Values from experiment

When Fe4Ni3P6O24 (P-1, 37 atoms per cell, 293 K, diffraction) is measured, the unit cell volume is 413 Å³.

When Cr2MgO4 (spinel, Fd-3m, Z = 8) is measured, the unit cell volume is 578 Å³.

Researchers measured SnPd3 (Pm-3m, Z = 1, diffraction) and found that its unit cell volume is 62.85 Å³.

When C5H10O3N2 (P212121, 80 atoms per cell, 12 K, diffraction) is measured, the unit cell volume is 690.2 Å³.

When Tl2Ca3Ba2Cu4O12 (2324-phase, I4/mmm, Z = 2, single crystal, nominal formula, oxygen content not determined; analysed cations Tl2.1Ca2.6Ba2Cu3.8, X-ray diffraction) is measured, the unit cell volume is 622.5 Å³.

Researchers measured Th2N2Sb (I4/mmm, Z = 2, X-ray diffraction) and found that its unit cell volume is 222.5 Å³.

When UAl4Co (P-62m, 18 atoms per cell, 293 K, diffraction) is measured, the unit cell volume is 299 Å³.

When C6H7ClNO4 (P-1, 38 atoms per cell, 120 K, diffraction) is measured, the unit cell volume is 386.4 Å³.

Researchers measured Gd2TeO2 (I4/mmm, Z = 2, X-ray diffraction) and found that its unit cell volume is 196.7 Å³.

Researchers measured YbBe13 (NaZn13 type, Fm-3c, 112 atoms per cell) and found that its unit cell volume is 1058 Å³.

Researchers measured CuMn2O4 (Fd-3m, 56 atoms per cell) and found that its unit cell volume is 584.7 Å³.

When K2NiP4H8O16 (P-1, Z = 1, 293 K, diffraction) is measured, the unit cell volume is 355.9 Å³.

When MgCd3 (D0_19, P63/mmc, 8 atoms per cell) is measured, the unit cell volume is 169.8 Å³.

Researchers measured ZnFe2O4 (spinel, Fd-3m, Z = 8, X-ray diffraction) and found that its unit cell volume is 601.9 Å³.

Researchers measured AlB2 (hexagonal, P6/mmm, Z = 1) and found that its unit cell volume is 25.25 Å³.

When GeSe (Pnma, 8 atoms per cell, powder XRD) is measured, the unit cell volume is 181.9 Å³.

When V3H2O8 (Pnma, Z = 4, 298 K, diffraction) is measured, the unit cell volume is 571.9 Å³.

When H9C3IN (P21/c, 56 atoms per cell, 295 K, diffraction) is measured, the unit cell volume is 613.6 Å³.

When SrSi6N8 (Imm2, Z = 2, diffraction) is measured, the unit cell volume is 349.2 Å³.

When Cs2TlCl5 (Pnma, 32 atoms per cell, diffraction) is measured, the unit cell volume is 1040 Å³.

Researchers measured EuPo (Fm-3m, Z = 4) and found that its unit cell volume is 303.5 Å³.

Researchers measured SmRh4B4 (CeCo4B4 type, P42/nmc, Z = 2) and found that its unit cell volume is 209.7 Å³.

When Na2S (Fm-3m, Z = 4, diffraction) is measured, the unit cell volume is 280.6 Å³.

Researchers measured C6H11O4N7 (P-1, Z = 2, 293 K, diffraction) and found that its unit cell volume is 494.6 Å³.

Researchers measured Nd6S4BrN3 (Pnma, Z = 4, diffraction) and found that its unit cell volume is 1238 Å³.

When ScCoGe2 (Pbam, 48 atoms per cell, diffraction) is measured, the unit cell volume is 738.5 Å³.

When NiH4I2O8 (Pbca, Z = 4, diffraction) is measured, the unit cell volume is 736 Å³.

When CaO (cubic, Fm-3m, Z = 4) is measured, the unit cell volume is 111.3 Å³.

Researchers measured Si (Fd-3m, 8 atoms per cell) and found that its unit cell volume is 159.9 Å³.

When YF3 (Pnma, 16 atoms per cell, diffraction) is measured, the unit cell volume is 191.4 Å³.

When FeC4N8H4 (Cmcm, 68 atoms per cell, 293 K, diffraction) is measured, the unit cell volume is 730.1 Å³.

When EuGa2 (P6/mmm, Z = 1, diffraction) is measured, the unit cell volume is 73.9 Å³.